## Pt2CrAl (P4/mmm)
r2SCAN meta-GGA results
maximum spin moment within an atomic sphere: 3.42 Bohr magnetons

## Cl₆Co₂Rb (No. 15)
r2SCAN+U+rVV10 results
maximum spin moment within an atomic sphere: 2.64 Bohr magnetons
mean spin-splitting energy over the uppermost 1 eV of the occupied bands: 0.025 eV
mean spin splitting ⟨ΔEs⟩ of the empty bands (lowest 1 eV): 0.031 eV
altermagnetic stabilisation energy, min E_other − min EAM: 8.6 meV per magnetic atom

## K₂MoO₆U (No. 139)
r2SCAN+U results
maximum spin moment within an atomic sphere: 1.03 Bohr magnetons

## Ba₂MnNpS₅ (No. 36)
r2SCAN+rVV10 results
maximum spin moment within an atomic sphere: 4.02 Bohr magnetons
altermagnetic stabilisation energy, min E_other − min EAM: -2.0 meV per magnetic atom

## Y2Fe2C3 (C2/m)
r2SCAN meta-GGA results
maximum spin moment within an atomic sphere: 1.72 Bohr magnetons

## HfMn₉W₂ (No. 166)
r2SCAN meta-GGA results
maximum spin moment within an atomic sphere: 3.02 Bohr magnetons

## GeMnYb (No. 62)
r2SCAN meta-GGA results
maximum spin moment within an atomic sphere: 3.89 Bohr magnetons
altermagnetic stabilisation energy, min E_other − min EAM: -100 meV per magnetic atom

## NbRu₄V₃ (No. 123)
r2SCAN meta-GGA results
maximum spin moment within an atomic sphere: 0.60 Bohr magnetons

## Ag₃CoLa₄ (No. 123)
r2SCAN meta-GGA results
maximum spin moment within an atomic sphere: 1.62 Bohr magnetons

## CoLi₂Na₂O₆Te (No. 5)
r2SCAN+U results
maximum spin moment within an atomic sphere: 2.60 Bohr magnetons

## GeMn (No. 12)
r2SCAN meta-GGA results
maximum spin moment within an atomic sphere: 3.80 Bohr magnetons
observed: GeMn (P213): ordered moment 1.81 μB (for Mn, in a model of a helix of constant moment, at 1.8 K, by neutron diffraction, on a powder)

## olivine Fe₂GeS₄
r2SCAN meta-GGA results
maximum spin moment within an atomic sphere: 3.39 Bohr magnetons
mean spin-splitting energy over the uppermost 1 eV of the occupied bands: 0.018 eV
mean spin splitting ⟨ΔEs⟩ of the empty bands (lowest 1 eV): 0.012 eV
altermagnetic stabilisation energy, min E_other − min EAM: 8.0 meV per magnetic atom
observed: Fe2GeS4 (phase not stated): ordered moment 3.6 μB (for Fe, 4.2 K, Fe II site)

## Gd(SeO3)Br (Pnma)
r2SCAN meta-GGA results
maximum spin moment within an atomic sphere: 6.85 Bohr magnetons
mean spin-splitting energy over the uppermost 1 eV of the occupied bands: 0.008 eV
mean spin splitting ⟨ΔEs⟩ of the empty bands (lowest 1 eV): 0.005 eV
altermagnetic stabilisation energy, min E_other − min EAM: 0.0 meV per magnetic atom

## Na₃PuRh₂S₆ (No. 12)
r2SCAN meta-GGA results
maximum spin moment within an atomic sphere: 4.54 Bohr magnetons

## FeO₆SbSn (No. 102)
r2SCAN+U results
maximum spin moment within an atomic sphere: 4.06 Bohr magnetons
altermagnetic stabilisation energy, min E_other − min EAM: -8.4 meV per magnetic atom

## C₂GeInMn₄ (No. 187)
r2SCAN meta-GGA results
maximum spin moment within an atomic sphere: 2.34 Bohr magnetons
mean spin-splitting energy over the uppermost 1 eV of the occupied bands: 0.021 eV
mean spin splitting ⟨ΔEs⟩ of the empty bands (lowest 1 eV): 0.035 eV
maximal spin polarization P of the charge current: 0.0 %
altermagnetic stabilisation energy, min E_other − min EAM: 3.1 meV per magnetic atom

## FeRb₃S₃ (No. 64)
r2SCAN+rVV10 results
maximum spin moment within an atomic sphere: 3.50 Bohr magnetons
altermagnetic stabilisation energy, min E_other − min EAM: -143 meV per magnetic atom

## Mn₂NbPd₉ (No. 123)
r2SCAN meta-GGA results
maximum spin moment within an atomic sphere: 4.21 Bohr magnetons

## Br₆Cl₂Ga₂Mn (No. 12)
r2SCAN+U+rVV10 results
maximum spin moment within an atomic sphere: 4.51 Bohr magnetons

## CoIrRhTi (No. 47)
r2SCAN meta-GGA results
maximum spin moment within an atomic sphere: 1.65 Bohr magnetons

## NaAg2TcBr8 (P2/m)
r2SCAN+rVV10 results
maximum spin moment within an atomic sphere: 2.13 Bohr magnetons

## GeMn₃S₇ (No. 1)
r2SCAN+rVV10 results
maximum spin moment within an atomic sphere: 3.48 Bohr magnetons

## Fe₄Ir₃Rh (No. 47)
r2SCAN meta-GGA results
maximum spin moment within an atomic sphere: 3.39 Bohr magnetons

## MnOSe (No. 62)
r2SCAN+rVV10 results
maximum spin moment within an atomic sphere: 2.70 Bohr magnetons
altermagnetic stabilisation energy, min E_other − min EAM: -30 meV per magnetic atom

## Ag₂F₅Hg (No. 15)
r2SCAN meta-GGA results
maximum spin moment within an atomic sphere: 0.29 Bohr magnetons

## KLiPaSe3 (Cmcm)
r2SCAN+rVV10 results
maximum spin moment within an atomic sphere: 0.98 Bohr magnetons
altermagnetic stabilisation energy, min E_other − min EAM: -1.9 meV per magnetic atom

## CaO₄V₂ (No. 70)
r2SCAN+U results
maximum spin moment within an atomic sphere: 1.55 Bohr magnetons
altermagnetic stabilisation energy, min E_other − min EAM: -3.5 meV per magnetic atom
observed: CaO4V2 (low-temperature monoclinic distorted CaFe2O4 type, P21/c): ordered moment 1.3 μB (single crystal, for V, 4.2 K, zero-field 51V NMR)

## Y5Mg (Cm)
r2SCAN meta-GGA results
maximum spin moment within an atomic sphere: 0.33 Bohr magnetons